Calculated properties

* cubic Li$_{2}$CuSn [F$\bar{4}$3m]: DFT-PBEsol lowest optical phonon at the zone centre (negative if imaginary) 143.0 cm⁻¹, mean linear thermal expansion coefficient at 300 K 21.75 10⁻⁶/K, mean Grüneisen parameter at 300 K 1.550, heat capacity at constant pressure at 300 K 92.16 J/(mol K), entropy at 298.15 K 116.72 J/(mol K)
* A15 V$_{3}$Si: PET-OMAD-S (machine-learned potential) lowest optical phonon at the zone centre (negative if imaginary) 187.4 cm⁻¹, mean linear thermal expansion coefficient at 300 K 8.451 10⁻⁶/K, mean Grüneisen parameter at 300 K 1.626, heat capacity at constant pressure at 300 K 89.72 J/(mol K), entropy at 298.15 K 94.00 J/(mol K); vs experiment: linear thermal expansion coefficient 8 10⁻⁶/K (A15, Cr3Si type), heat capacity 90.52 J/(mol K) (298 K, about 98% pure), standard entropy 101.46 J/(mol K) (298 K)
* antifluorite K$_{2}$Te: DFT-PBEsol lowest optical phonon at the zone centre (negative if imaginary) 105.0 cm⁻¹, mean linear thermal expansion coefficient at 300 K 27.62 10⁻⁶/K, mean Grüneisen parameter at 300 K 1.289, heat capacity at constant pressure at 300 K 75.96 J/(mol K), entropy at 298.15 K 144.57 J/(mol K)
* L12 ScAl$_{3}$: DFT-PBE lowest optical phonon at the zone centre (negative if imaginary) 230.3 cm⁻¹, mean linear thermal expansion coefficient at 300 K 13.37 10⁻⁶/K, mean Grüneisen parameter at 300 K 1.608, heat capacity at constant pressure at 300 K 91.96 J/(mol K), entropy at 298.15 K 96.44 J/(mol K); vs experiment: linear thermal expansion coefficient 16 10⁻⁶/K (polycrystal, 298 to 1173 K, push-rod dilatometry)
* tetragonal Zn$_{2}$STe [P$\bar{4}$m2]: PET-OMAD-S (machine-learned potential) lowest optical phonon at the zone centre (negative if imaginary) 67.22 cm⁻¹, mean linear thermal expansion coefficient at 300 K 7.850 10⁻⁶/K, mean Grüneisen parameter at 300 K 0.847, heat capacity at constant pressure at 300 K 94.28 J/(mol K), entropy at 298.15 K 142.68 J/(mol K)
* monoclinic PtCuAl$_{2}$ [P2/m]: PET-OMAD-S (machine-learned potential) lowest optical phonon at the zone centre (negative if imaginary) 96.67 cm⁻¹, mean linear thermal expansion coefficient at 300 K 10.43 10⁻⁶/K, mean Grüneisen parameter at 300 K 1.582, heat capacity at constant pressure at 300 K 93.48 J/(mol K), entropy at 298.15 K 128.60 J/(mol K)
* tetragonal RuCoAl$_{2}$ [P4/mmm]: PET-OMAD-S (machine-learned potential) lowest optical phonon at the zone centre (negative if imaginary) 179.3 cm⁻¹, mean linear thermal expansion coefficient at 300 K 8.806 10⁻⁶/K, mean Grüneisen parameter at 300 K 1.702, heat capacity at constant pressure at 300 K 88.56 J/(mol K), entropy at 298.15 K 92.40 J/(mol K)
* antifluorite Na$_{2}$Se: DFT (LDA) lowest optical phonon at the zone centre (negative if imaginary) 169.0 cm⁻¹, mean linear thermal expansion coefficient at 300 K 24.43 10⁻⁶/K, mean Grüneisen parameter at 300 K 1.308, heat capacity at constant pressure at 300 K 73.62 J/(mol K), entropy at 298.15 K 108.03 J/(mol K)
* tetragonal In$_{2}$PAs [P$\bar{4}$m2]: DFT-PBEsol lowest optical phonon at the zone centre (negative if imaginary) 55.46 cm⁻¹, mean linear thermal expansion coefficient at 300 K 4.632 10⁻⁶/K, mean Grüneisen parameter at 300 K 0.590, heat capacity at constant pressure at 300 K 93.12 J/(mol K), entropy at 298.15 K 143.00 J/(mol K)
* tetragonal PdO [P4$_{2}$/mmc], at 5 GPa: DFT-PBEsol lowest optical phonon at the zone centre (negative if imaginary) 160.2 cm⁻¹, mean Grüneisen parameter at 300 K 0.997, heat capacity at constant pressure at 300 K 37.78 J/(mol K), entropy at 298.15 K 39.48 J/(mol K); vs experiment: PdO (P42/mmc) at ambient pressure: heat capacity 7.53 cal/(mol K) (298 K), standard entropy 38.9 J/(mol K) (298.15 K)
* fluorite-type PtAl$_{2}$ [Fm$\bar{3}$m]: DFT-PBEsol lowest optical phonon at the zone centre (negative if imaginary) 239.9 cm⁻¹, mean linear thermal expansion coefficient at 300 K 8.117 10⁻⁶/K, mean Grüneisen parameter at 300 K 1.528, heat capacity at constant pressure at 300 K 69.48 J/(mol K), entropy at 298.15 K 87.90 J/(mol K)
* RuO2 [P42/mnm]: PET-OMAD-S (machine-learned potential) lowest optical phonon at the zone centre (negative if imaginary) 155.7 cm⁻¹, mean linear thermal expansion coefficient at 300 K 2.906 10⁻⁶/K, mean Grüneisen parameter at 300 K 0.775, heat capacity at constant pressure at 300 K 53.97 J/(mol K), entropy at 298.15 K 47.07 J/(mol K); vs experiment: linear thermal expansion coefficient 3.6 10⁻⁶/K (polycrystal, 293 K), heat capacity 56.52 J/(mol K) (298 K)